First-principles data

formula, symmetry, case, experiment, functional, result
InIrPdCa2, #59, "Pmmn site ordering, fraction of unlike pairs = 100%", -, r2SCAN, lattice constant a 4.359 Å; lattice constant b 5.900 Å; lattice constant c 17.47 Å; density 7.297 g/cm³; mean distance to the nearest neighbour 2.819 Å
C54 TiSi2, Fddd, -, "a = 4.8, b = 8.268, c = 8.552 Å (diffraction, on the paper's own axes)", r²SCANh, lattice constant a 4.773 Å; lattice constant b 8.214 Å; lattice constant c 8.480 Å
BiIn2Ni4Ti4Sb, #82, -, -, HSE06, lattice constant a 5.913 Å; lattice constant c 11.85 Å; density 7.908 g/cm³; mean distance to the nearest neighbour 2.537 Å
NiMgO2, #47, -, -, PBEsol, lattice constant a 2.938 Å; lattice constant b 2.943 Å; lattice constant c 4.150 Å; density 5.322 g/cm³; mean distance to the nearest neighbour 2.075 Å
Ag3Au3O4, R-3m, +3.6% uniaxial strain along [0001], -, r2SCAN, lattice constant a 6.506 Å; lattice constant c 13.80 Å; density 9.634 g/cm³; mean distance to the nearest neighbour 2.022 Å; shortest distance from Ag to its first shell of neighbours 2.025 Å; longest distance from Ag to its first shell of neighbours 2.025 Å
CuNiZr4, #97, -, -, r2SCAN, lattice constant a 6.575 Å; lattice constant c 5.172 Å; density 7.236 g/cm³; mean distance to the nearest neighbour 2.719 Å; shortest distance between two atoms 2.586 Å
SnIn7Ba2, #115, uniaxial strain ε = -1.5% along [110], -, r2SCAN, lattice constant a 5.051 Å; lattice constant c 11.93 Å; density 6.532 g/cm³; mean distance to the nearest neighbour 3.083 Å; shortest distance from Sn to its first shell of neighbours 2.975 Å; longest distance from Sn to its first shell of neighbours 2.975 Å
Ga4P2AsSb, #17, "P-site N (site 1 of 2), substitution level 1/8", -, r2SCAN, lattice constant a 5.639 Å; lattice constant b 11.17 Å; lattice constant c 5.621 Å; mean distance from the doped site to its 4 nearest neighbours 2.069 Å; change in volume per atom -3.108 %
B4PAsSb2, #38, under an applied pressure of 1 GPa, -, r2SCAN, lattice constant a 3.489 Å; lattice constant b 6.978 Å; lattice constant c 9.955 Å; density 5.381 g/cm³; mean distance to the nearest neighbour 2.082 Å; mean distance from the B site to its 4 nearest neighbours 2.146 Å
CdEuGeSe4, #40, -, "a = 10.752, b = 10.627, c = 6.674 Å (293 K, X-ray diffraction, on the paper's own axes)", rev-vdW-DF2, lattice constant a 10.661 Å; lattice constant b 10.506 Å; lattice constant c 6.713 Å
L12 Ir3Ta, -, -, a = 3.889 Å (diffraction), r2SCAN, lattice constant a 3.905 Å
HfS2Br2, #12, ε_biax = +4.5% in the (001) plane, -, HSE06+D3, lattice constant a 6.995 Å; lattice constant b 12.49 Å; lattice constant c 7.033 Å; density 4.675 g/cm³; mean distance to the nearest neighbour 2.431 Å; shortest distance from S to its first shell of neighbours 2.049 Å
CuNiCo, #156, -, -, r2SCAN, lattice constant a 2.477 Å; lattice constant c 6.175 Å; density 9.169 g/cm³; mean distance to the nearest neighbour 2.460 Å
CrB-type PdZr, -, -, -, BLYP, lattice constant a 3.488 Å; lattice constant b 10.547 Å; lattice constant c 4.378 Å
ZrO2, Pca21, -, "a = 5.26, b = 5.068, c = 5.077 Å (diffraction, on the paper's own axes); ZrO2 (α, monoclinic, P21/c): density 5.68 g/cm³ (293 K)", PBEsol, lattice constant a 5.258 Å; lattice constant b 5.054 Å; lattice constant c 5.073 Å; density 6.070 g/cm³; mean distance to the nearest neighbour 2.068 Å
BiSbTe2O7, #5, -, -, HSE06, lattice constant a 8.047 Å; lattice constant b 7.937 Å; lattice constant c 6.039 Å; density 6.105 g/cm³; mean distance to the nearest neighbour 1.955 Å
VNaO2F2, #4, "vanadium-site Ta, substitution level 1/4", -, HSE06, lattice constant a 6.520 Å; lattice constant b 3.581 Å; lattice constant c 7.266 Å; mean distance from the doped site to its 5 nearest neighbours 1.923 Å; change in volume per atom 3.026 %
Al5Ag3, #8, ε_biax = -1% in the (001) plane, -, r2SCAN, lattice constant a 17.73 Å; lattice constant b 2.893 Å; lattice constant c 5.069 Å; density 5.885 g/cm³; mean distance to the nearest neighbour 2.729 Å; shortest distance from Ag to its first shell of neighbours 2.711 Å
CoFe2Ge, #12, -, -, r2SCAN, lattice constant a 5.107 Å; lattice constant b 5.108 Å; lattice constant c 3.749 Å; density 8.260 g/cm³; mean distance to the nearest neighbour 2.553 Å; mean distance from Ge to its 12 nearest neighbours 2.587 Å
Cd3Mg2Te5, #8, "Cd-site Hg (site 1 of 2), substitution level 1/9", -, HSE06, lattice constant a 7.980 Å; lattice constant b 23.08 Å; lattice constant c 4.619 Å; mean distance from the doped site to its 4 nearest neighbours 2.847 Å; change in volume per atom 0.003 %
Ba2IrCu, R3m, "Pt substituting for Cu, 1 in 7", -, r2SCAN, lattice constant a 4.394 Å; lattice constant c 25.59 Å; mean distance from the doped site to its 3 nearest neighbours 2.586 Å; change in volume per atom 0.903 %
orthorhombic GeS, Pnma, -, "a = 10.44, b = 3.65, c = 4.3 Å (diffraction, on the paper's own axes)", r²SCANh, lattice constant a 10.894 Å; lattice constant b 3.575 Å; lattice constant c 4.556 Å
InAu2Fe, #47, uniaxial strain ε = +1.5% along [100], -, PBEsol, lattice constant a 4.052 Å; lattice constant b 4.010 Å; lattice constant c 4.092 Å; density 14.10 g/cm³; mean distance to the nearest neighbour 2.850 Å; shortest distance from Au to its first shell of neighbours 2.850 Å
B3N2P, #119, -, -, r2SCAN, lattice constant a 2.785 Å; lattice constant c 11.87 Å; density 3.299 g/cm³; mean distance to the nearest neighbour 1.676 Å; shortest distance from N to its first shell of neighbours 1.636 Å; longest distance from N to its first shell of neighbours 1.642 Å